formula	space group	case	method	result	experimental value
hexagonal zinc sulfide	-	-	r2SCAN+rVV10	bulk modulus B0 81 GPa	bulk modulus = 76 GPa (single crystal)
Cu₂FeRhO₄ (copper iron rhodium oxide)	P2/m	gap: HSE06, wavelength: 193, thickness: 500	r2SCAN+U	theoretical Kane energy EP of the lowest direct interband transition 0.00 eV	-
Ti₂CoPd₂Si₄ (titanium cobalt palladium silicide)	P3̄m1	under uniaxial strain of -0.8% in the [112̄0] direction	DFT-HSE06	DOS within ~0.2 eV of EF 0.465 states/eV per atom; strain-induced change in total energy 0.268 meV/atom; σ_uniaxial (tensile > 0) -0.765 GPa	-
AuAsO₄	C2/c	-	DFT-r2SCAN	aa component of the lattice thermal conductivity tensor at room temperature (BTE with r2SCAN force constants) 11.52 W m-1 K-1; BTE-calculated b-direction phonon thermal conductivity κph at room temperature in r2SCAN 3.99 W m-1 K-1; lattice contribution to the c-axis thermal conductivity at room temperature from Boltzmann transport theory at the r2SCAN level 10.82 W m-1 K-1; thermal-conductivity-weighted median phonon mean free path at room temperature from r2SCAN BTE calculations 44.3 nm; directionally averaged lattice thermal conductivity κl at room temperature for a monoisotopic composition (Peierls–Boltzmann equation, r2SCAN) 8.67 W m-1 K-1; relative weight of four-phonon processes in the scattering of heat-conducting phonons at room temperature (r2SCAN Boltzmann transport) 26.0 %	-
Ca₂CuWO₆ (calcium copper tungsten oxide)	P2₁/c	-	r2SCAN+U	first-neighbor distance r(W–O) 1.91 Å; first-neighbor distance r(Cu–O) 1.93 Å; first-neighbor distance r(Ca–O) 2.32 Å	-
SrHfF₆ (strontium hafnium fluoride)	Fm3̄m	-	DFT-PBEsol	conduction-band effective mass 0.65 m_e	-
La₂Cu₂Au₃ intermetallic	C2/m	P = 2 GPa	DFT-r2SCAN	DOS within ~0.2 eV of EF 0.559 states/eV per atom	-
CaZn2GaGe	Imm2	-	DFT-r2SCAN	bulk modulus B0 66 GPa	-